r²SCAN run on cesium thallium tungsten oxide CsTlWO4 (C2/m, monoclinic) finished: mean atomic volume = 21.3 A^3/atom
GGA-PBEsol run on indium gallium aluminum nitride InGaAlN3 (P3m1, trigonal), -0.8% (0001) biaxial strain finished: mean atomic volume = 12.2 A^3/atom
GGA-PBEsol run on intermetallic BaPd2Al2 (P4/nmm, tetragonal) finished: mean atomic volume = 20.8 A^3/atom
GGA-PBE run on praseodymium iridium boride PrIr4B4 (P4_2/n, tetragonal) finished: mean atomic volume = 13.2 A^3/atom
r²SCAN run on YbThC2H2 (Cm, monoclinic) finished: mean atomic volume = 14.0 A^3/atom
r2SCAN+rVV10 run on lead difluoride (Fm-3m, cubic) finished: mean atomic volume = 17.1 A^3/atom; vs experiment: volume 18.02 Å³/atom (diffraction)
GGA-PBE run on Hf2Ru3Si (P63/mmc) finished: mean atomic volume = 16.0 A^3/atom
PBE+D3(BJ) run on beta-lithium aluminide, uniaxial [110] strain of +2% finished: mean atomic volume = 15.4 A^3/atom